First-principles data

DFT-r2SCAN predicts that Ti3Mo (space group Fm-3m) has a highest magnetic moment on any atom of 1.08 Bohr magnetons, a magnetization of 0.47 T and an absolute spin polarisation at the Fermi level of 18 %.
DFT-PBE predicts that tetragonal ordered In0.8Ga0.2P0.2As0.8 (space group I4mm) (-4.5% strain along [100], no Poisson relaxation) has a computed VBM–CBM gap of 0.00 eV.
r2SCAN+U predicts that tetragonal Cu4Mn3O8 (space group I4/mmm) has a magnetization M of 0.60 μB per atom.
DFT-r2SCAN gives cubic Gd3GaN (space group Pm-3m) a shear elastic modulus of 61 GPa and a Young's modulus (Y) of 148 GPa.
DFT-r2SCAN gives Cu3Au-type Pt3Cd (remark: doubtful) a calculated density of 18.05 g/cm^3.
DFT-r2SCAN predicts that monoclinic MgScAl3SiN6 (space group P2_1) has a max. k_t² of 13.2 %, a maximum longitudinal piezoelectric strain coefficient of 11.2 pC/N, an e_33,max of 2.20 C/m², a maximum effective transverse piezoelectric coefficient e31,f of 1.80 C/m², a largest g_33 over all crystal orientations of 78.5 mV m/N and a maximum piezoelectric energy-harvesting FOM (e31,f)²/(ε_0ε_r) of 25.1 GPa.
PET-MAD-S 1.6 (machine-learned potential) gives tetragonal MoPd3 (space group I4/mmm) a softest optical mode frequency at q = 0 (negative if unstable) of 129.9 cm-1.
DFT-r2SCAN gives KNiRuF6 (space group P1) a calculated density of 3.73 g/cm^3, a decomposition energy ΔE_d (compound minus competing phases) of 59 meV/atom and a cohesive energy of 4.17 eV atom⁻¹.
r2SCAN+rVV10 gives rhombohedral KPS3 (space group R3c) an enthalpy of formation of -0.71 eV atom⁻¹.
DFT-r2SCAN predicts that monoclinic CsSn(CO3)F (space group Cm) has a magnetization M of 0.00 μB per atom.
DFT-PBEsol predicts that delta′-LiAl3 has an elastic tensor component C44 of 41.92 GPa, a Drude plasma energy ħω_p averaged over directions of 8.688 eV, a (ρλ)_avg over directions of 8.039 10⁻¹⁶ Ω m², a VRH Poisson's ratio of 0.234, a polycrystalline longitudinal sound velocity of 7.396 km/s and a polycrystalline transverse sound velocity of 4.357 km/s.
MACE-MPA-0+D3(BJ) (machine-learned potential) gives 2H-SnS2 (space group P-3m1) ((0001) in-plane biaxial strain of +1.6%) a ΔE vs. the undeformed cell of 6.138 meV/atom and an average of the two in-plane principal stresses (tension taken as positive) of 2.666 GPa.
GW (G0W0 from PBE) predicts that tetragonal PbTiO3 (space group P4mm) (+0.8% uniaxial strain along [001]) has a computed direct gap E_g,dir of 4.512 eV.
DFT-r2SCAN predicts that tetragonal BaMnZnP2 (space group I-4m2) has an enthalpy of formation of -0.93 eV atom⁻¹.
DFT-r2SCAN gives hexagonal LiIr3 (space group P6_3/mmc) a computed VBM–CBM gap of 0.00 eV.
r2SCAN+rVV10 predicts that Si(OH)4 (space group I41/a) has a calculated density of 1.72 g/cm^3, a decomposition energy ΔE_d (compound minus competing phases) of 58 meV/atom and a cohesive energy of 4.51 eV atom⁻¹.
strained cells' stresses (r2SCAN+rVV10) gives hexagonal MoSeS (space group P6_3mc) (temperature: 300, bands: hse06, carriers: holes, doping: 19) a longitudinal elastic modulus (AMSET input) of 93 GPa.
DFT-r2SCAN gives orthorhombic ordered Ba0.75Sr0.25B2S4 (space group P222) a calculated density of 3.09 g/cm^3, a decomposition energy ΔE_d (compound minus competing phases) of 24 meV/atom and a cohesive energy of 4.86 eV atom⁻¹.
r2SCAN+SOC gives a 2D slab of rhombohedral ordered In0.5Ga0.5Se (space group R3m) (2 monolayers) (remark: doubtful: it includes the strain energy of another functional's geometry) a cleavage energy of 0.03 J/m^2.
DFT-r2SCAN predicts that cubic Nb3Sn ((001) in-plane biaxial strain of +0.5%) has a calculated density of 8.834 g/cm^3, a mean nearest-neighbour distance of 2.697 Å, a smallest first-neighbour distance of tin of 2.962 Å, a longest center-to-vertex distance in the Sn coordination polyhedron of 2.972 Å and a strain along the (001) plane normal of -0.916 %. In experiments on unstrained Nb3Sn (Cr3Si type, Pm-3n), the density is 8.92 g/cm³ (from X-ray cell, X-ray density).
PBEsol+DMFT at 600 K with a fixed double counting, paramagnetic predicts that cubic Cu2NiO4 (space group Fd-3m) (double counting: fixed, kelvin: 600) has a DMFT bandgap E_g in the PM phase of 0.0 eV, a correlation-induced mass enhancement calculated with DMFT of 2.3, a γ per formula unit (DMFT) of 60.4 mJ/(mol K²), a largest long-lived local moment along one axis in paramagnetic DMFT of 1.2 Bohr magnetons and a largest instantaneous local magnetic moment along one axis from DMFT of 1.70 Bohr magnetons.
DFT-r2SCAN predicts that Au2CuAl (space group I-4m2) has a mean atomic volume of 15.1 Å³/atom.
GFN1-xTB (tight binding) predicts that c-BP (uniaxially strained by +2.4% along [001]) has a computed VBM–CBM gap of 1.93 eV. In experiments on unstrained BP (adamantine, F-43m), the band gap is 2.0 eV (300 K).
DFT-HSE06 gives monoclinic CsAgF4 (space group C2/m) a computed direct gap E_g^dir of 3.89 eV.
DFT-r2SCAN gives Hf2BTe (space group P63/mmc) a shear elastic modulus of 93.1 GPa and a Young's modulus (Y) of 225 GPa.
BLYP gives body-centered cubic Nb a DOS near E_F (about ±0.4 eV) of 1.447 states/eV per atom.
PET-OMAD-S (machine-learned potential) gives δ-TiH2 (space group Fm-3m) (at 2 GPa) (remark: without LO-TO splitting) a highest optical phonon frequency at Γ of 1341 cm-1.
PET-OMAD-S (machine-learned potential) predicts that tetragonal AlIn2P2As (space group I-4m2) has a mean atomic volume of 24.5 Å³/atom.
DFT-PBEsol gives Heusler ScPd2In (space group Fm-3m) an incompressibility of 137 GPa.
revPBE gives cubic YNi2 (space group Fd-3m) a mean atomic volume of 15.5 Å³/atom. Experimentally, it has a volume of 15.43 Å³/atom (diffraction).
DFT-r2SCAN predicts that orthorhombic Ba2YVO6 (space group Cmc2_1) has a calculated density of 4.87 g/cm^3 and a cohesive energy of 6.18 eV atom⁻¹.
G0W0 from r2SCAN predicts that trigonal Li3LaP2 (space group P-3m1) (start: r²SCAN) has a minimum direct band gap E_g (G0W0 on r2SCAN) of 1.54 eV and a r2SCAN-based G0W0 direct–fundamental gap difference of 0.50 eV.